Calculated properties

When the (10-2) face of VMgBiO5 [No. 14] (O termination above BiO, O, V, Mg and O, from the bulk band edges) is calculated with HSE06, the surface ionization energy is 7.84 eV.

When TaCs2Cl4F2 [No. 12] is calculated with r2SCAN+rVV10, the nearest neighbours (Ta–F) is 1.91 Å, the nearest neighbours (Ta–Cl) is 2.45 Å and the nearest neighbours (Cs–F) is 3.24 Å.

When HfSc5 [No. 38] is calculated with r²SCAN, the mean Bader charge (Hf) is -2.46 e.

When cubic antiperovskite Ca3SbN is calculated with r2SCAN+rVV10, the volume is 22.5 Å³/atom. When Ca3SbN (Pm-3m) is measured, the volume is 22.87 Å³/atom (diffraction).

When the (110) surface of Cu2Al2Te3Se [C2] (ending in Se over Al and, on the other side, ending in Cu over Te and Cu) is calculated with r2SCAN+rVV10, the mean surface energy is 0.55 J/m² and the mean tensile surface stress averaged over directions is 0.1 N/m.

We ran r2SCAN+rVV10 on AgMgInSe3 [Cm] and found that its mean electron effective mass is 0.14 m_e.

We ran HSE06 on CsGdMnSe3 [Cmcm] and found that its computed least direct gap is 2.99 eV.

We ran r²SCAN on Ga2ZnNi2 [No. 164] and found that its mean Bader charge (Ni) is -0.42 e, its mean Bader charge (Zn) is 0.28 e and its mean Bader charge (Ga) is 0.28 e.